r2SCAN with HSE06 band edges gives Si vacancy in SrSiO3 (P-1) (site 2i at 0.38 0.66 0.71, in the growth that favours it most) (remark: further charges may be stable) a formation energy E_f of the defect with charge +2 for a Fermi level at the top of the valence band of 2.82 eV, a formation energy E_f of the defect with charge +1 for a Fermi level at the top of the valence band of 3.53 eV, a formation energy E_f of the defect with charge 0 for a Fermi level at the top of the valence band of 5.16 eV, a formation energy E_f of the defect with charge -1 for a Fermi level at the top of the valence band of 6.88 eV, a formation energy E_f of the defect with charge -2 for a Fermi level at the top of the valence band of 9.90 eV and a formation energy E_f of the defect with charge -3 for a Fermi level at the top of the valence band of 14.19 eV. DFT-PBEsol predicts that Sr4ZnCdP2As2 (Pm) (remark: doubtful: the cell and its end members may not have kept one structure) has an energy of mixing ΔE_mix (reference states: Sr2ZnPAs and Sr2CdPAs, both in space group P21/m) of 17.53 meV/atom. PBEsol+DMFT at 600 K predicts that AgCuO2 (C2/m) (double counting: following, bands: pbesol, kelvin: 600) has a magnetic-ion PDOS normalized to the total DOS at the poorer DMFT gap edge (0 when the gap is absent or determined by a wide band) of 0.00 %. DFT-r2SCAN gives Ta4Ga2CN (P-3m1) an optical dielectric constant (real part, 633 nm) of 6.8 and an imaginary permittivity ε″ at 633 nm of 25. DFT-r2SCAN gives the Er3Si5/Si(001) interface, with interfacial Sn a specific interfacial energy of 0.96 J m-2. DFT-r2SCAN predicts that AlZr4N2S (P-6m2) has a 3p-projected electron count per Al site in the occupied bands of 2.2, an aluminum 3p band centre (filled states only, Fermi level at zero) of -2.43 eV, a 4d-projected electron count per Zr site in the occupied bands of 2.8, a zirconium 4d band centre (filled states only, Fermi level at zero) of -3.27 eV, a 2p-projected electron count per N site in the occupied bands of 4.0 and a nitrogen 2p band centre (filled states only, Fermi level at zero) of -5.53 eV. DFT-r2SCAN predicts that Sc4Sb2AsTe (No. 10) has a volume per atom of 24.1 Å^3/atom. r2SCAN + SOC predicts that conduction-band electrons in HfMgO3 (No. 148) has a highest power factor normalised by the relaxation time at 300 K of 34 ×10¹⁰ W/(m K² s), a highest power factor normalised by the relaxation time at 600 K of 43 ×10¹⁰ W/(m K² s) and a highest power factor normalised by the relaxation time at 900 K of 45 ×10¹⁰ W/(m K² s). In experiments on NaN3 (C2/m), the bulk modulus is 17.56 GPa (equation of state). r2SCAN+rVV10 gives α-NaN3 an incompressibility of 30 GPa. DFT-r2SCAN predicts that AlCoSc4 (No. 216) has a formation energy from the elements of -0.28 eV atom⁻¹. PBEsol+DMFT gives Fe5SiAs (No. 123) (-3% biaxial strain in the (001) plane, other dimensions held) a calculated VBM–CBM gap of 0.00 eV. DFT-HSE06 predicts that InMo3C2 (No. 194) has an electronic density of states near the Fermi level (within about 0.4 eV) of 0.562 states/eV per atom. DFT-r2SCAN gives B19 IrMo an electronic density of states near the Fermi level (within about 0.2 eV) of 0.665 states/eV per atom, an average Fermi velocity of 5.852 10⁵ m/s, a direction-averaged Drude plasma frequency of 7.020 eV and a bulk resistivity × MFP, directional mean of 6.787 10⁻¹⁶ Ω m². DFT-HSE06 predicts that P on Si's site in petedunnite (CaZnSi2O6) (C2/c) has a transition level ε(+/-) measured from the VBM of 4.72 eV and a transition level ε(+/-) measured down from the CBM of 1.45 eV. r2SCAN+rVV10 predicts that Li3CmTe3 (No. 148) has an average electron effective mass of 21.00 m_e. evGW@r2SCAN predicts that Sr2OTe (P4/nmm) has a calculated lowest direct band-gap energy E_dir of 3.620 eV. DFT-r2SCAN predicts that Ba6Si2Sb (Immm) has a formation energy from the elements of -0.61 eV atom⁻¹. DFT-r2SCAN gives Y2Pt2Cu (Immm) a shortest Pt–Cu bond length of 2.60 Å and a shortest Y–Pt bond length of 2.89 Å. r2SCAN+rVV10 predicts that Sr2ZnAs2 (Cmc21) has a ratio of bulk to shear moduli (K/G) of 1.69, a longitudinal sound velocity of 4.22 km/s, a transverse speed of sound of 2.43 km/s, a mean sound velocity vm of 2.69 km/s, a Debye temperature TD of 268 K and a minimal lattice thermal conductivity (k_min) of 0.56 W m⁻¹ K⁻¹. DFT-r2SCAN gives Ir3Co3Cr2 (No. 187) a magnitude of the spin contribution to the cobalt magnetic moment in the presence of SOC of 1.92 μ_B, a magnitude of the spin contribution to the iridium magnetic moment in the presence of SOC of 0.51 μ_B and a total spin mag. moment incl. SO coupling of 1.41 μB per formula unit. DFT-r2SCAN gives In5NiSc (No. 123) a bare conduction-electron plasma energy Ep of 5.14 eV, a lowest of the three principal unscreened plasma energies of 3.93 eV, a first (lowest) plasmon energy of 12.28 eV, a plasmonic quality factor −ε1/ε2 at 633 nm of 0.12, a percentage of solar radiation absorbed by an opaque slab of 36 % and a T_lum (film thickness 10 nm) of 15 %. r2SCAN+U predicts that V7Ga8LuO24 (No. 164) (remark: the magnetic order is undecided) has a magnetic moment of 0.35 μ_B/atom. r2SCAN+rVV10 gives the (0001) surface of TlBi2 (P6/mmm) (ending in Tl over 2 Bi and, on the other side, ending in 2 Bi over Tl) an average surface energy of 0.48 J m-2 and a tensile surface stress averaged over both faces and all in-plane directions of 0.0 N/m. DFT-r2SCAN predicts that MoTaTi (No. 63) (remark: metallic, and in good metals electrons carry most of the heat) has a ratio of bulk to shear moduli (K/G) of 3.02, a longitudinal sound velocity of 4.95 km/s, a transverse speed of sound of 2.37 km/s, a mean sound velocity vm of 2.67 km/s, a Debye temperature TD of 311 K and a minimal lattice thermal conductivity (k_min) of 0.83 W m⁻¹ K⁻¹.